When Sc2HfAlN in P4/mmm is calculated with DFT-r2SCAN, the convex hull distance ΔE_hull is 63 meV atom⁻¹, the E_coh is 5.64 eV/atom, the Fermi-level density of states is 0.49 per eV per atom, the Sommerfeld parameter γ from the bare DOS at E_F is 5.80 mJ/(mol K²), the crystal density is 6.08 g/cm³ and the formation energy per atom including spin-orbit coupling is -1.084 eV/atom.
We ran r2SCAN+rVV10 on Cs4OsH6 in Im-3m and found that its convex hull distance ΔE_hull is 146 meV atom⁻¹, its E_coh is 2.50 eV/atom, its Fermi-level density of states is 0.35 per eV per atom, its Sommerfeld parameter γ from the bare DOS at E_F is 9.1 mJ/(mol K²), its crystal density is 3.92 g/cm³ and its formation energy per atom including spin-orbit coupling is -0.169 eV/atom.
When YPtAu in I4mm is calculated with DFT-r2SCAN, the convex hull distance ΔE_hull is 76 meV atom⁻¹, the E_coh is 5.40 eV/atom, the Fermi-level density of states is 0.40 per eV per atom, the Sommerfeld parameter γ from the bare DOS at E_F is 2.85 mJ/(mol K²), the crystal density is 13.25 g/cm³ and the formation energy per atom including spin-orbit coupling is -0.958 eV/atom.
We ran DFT-r2SCAN on ScRu6Ga5 in Cmmm and found that its convex hull distance ΔE_hull is 8 meV atom⁻¹, its E_coh is 5.08 eV/atom, its Fermi-level density of states is 0.79 per eV per atom, its Sommerfeld parameter γ from the bare DOS at E_F is 22.4 mJ/(mol K²) and its crystal density is 9.93 g/cm³.
We ran DFT-r2SCAN on Sc4SiTe2Se in P2/m and found that its convex hull distance ΔE_hull is 5 meV atom⁻¹, its E_coh is 4.85 eV/atom, its Fermi-level density of states is 0.47 per eV per atom, its Sommerfeld parameter γ from the bare DOS at E_F is 8.80 mJ/(mol K²), its crystal density is 4.90 g/cm³ and its formation energy per atom including spin-orbit coupling is -1.361 eV/atom.
We ran DFT-r2SCAN on MgRh3C in Pm-3m and found that its convex hull distance ΔE_hull is 0.0 meV atom⁻¹, its E_coh is 5.40 eV/atom, its Fermi-level density of states is 0.69 per eV per atom, its Sommerfeld parameter γ from the bare DOS at E_F is 8.20 mJ/(mol K²) and its crystal density is 8.72 g/cm³.
When SrCaPdSi3 in Fmmm is calculated with DFT-r2SCAN, the convex hull distance ΔE_hull is 18 meV atom⁻¹, the E_coh is 4.36 eV/atom, the Fermi-level density of states is 0.36 per eV per atom, the Sommerfeld parameter γ from the bare DOS at E_F is 5.10 mJ/(mol K²) and the crystal density is 4.01 g/cm³.
When BaMg3Au in P21/m is calculated with DFT-r2SCAN, the convex hull distance ΔE_hull is 77 meV atom⁻¹, the E_coh is 2.44 eV/atom, the Fermi-level density of states is 0.46 per eV per atom, the Sommerfeld parameter γ from the bare DOS at E_F is 5.45 mJ/(mol K²), the crystal density is 4.96 g/cm³ and the formation energy per atom including spin-orbit coupling is -0.324 eV/atom.
When SrZrRuO6 in P-31c is calculated with DFT-r2SCAN, the convex hull distance ΔE_hull is 115 meV atom⁻¹, the E_coh is 5.77 eV/atom, the Fermi-level density of states is 0.58 per eV per atom, the Sommerfeld parameter γ from the bare DOS at E_F is 12.33 mJ/(mol K²) and the crystal density is 4.79 g/cm³.
We ran DFT-r2SCAN on SrCo2Al9 in P6/mmm and found that its convex hull distance ΔE_hull is 0.0 meV atom⁻¹, its E_coh is 4.03 eV/atom, its Fermi-level density of states is 0.13 per eV per atom, its Sommerfeld parameter γ from the bare DOS at E_F is 3.6 mJ/(mol K²) and its crystal density is 3.58 g/cm³. As measured, SrCo2Al9 (P6/mmm) has a Sommerfeld coefficient of 4.99 mJ/(mol K²) (at low temperatures, from the heat capacity, on single crystals) and a density of 3.49 g/cm³ (single crystal, measured density).
When Sr4PdBi8 in Pmm2 is calculated with r2SCAN+rVV10, the convex hull distance ΔE_hull is 26 meV atom⁻¹, the E_coh is 3.19 eV/atom, the Fermi-level density of states is 0.35 per eV per atom, the Sommerfeld parameter γ from the bare DOS at E_F is 10.7 mJ/(mol K²), the crystal density is 8.51 g/cm³ and the formation energy per atom including spin-orbit coupling is -0.685 eV/atom.
We ran DFT-r2SCAN on B8 AlP and found that its convex hull distance ΔE_hull is 309 meV atom⁻¹, its E_coh is 3.92 eV/atom, its Fermi-level density of states is 0.10 per eV per atom, its Sommerfeld parameter γ from the bare DOS at E_F is 0.46 mJ/(mol K²) and its crystal density is 3.01 g/cm³. When AlP (F-43m) is measured, the cohesive energy is 4.21 eV per atom (atomisation enthalpy). When AlP (cubic, F-43m) is measured, the density is 2.4 g/cm³ (300 K).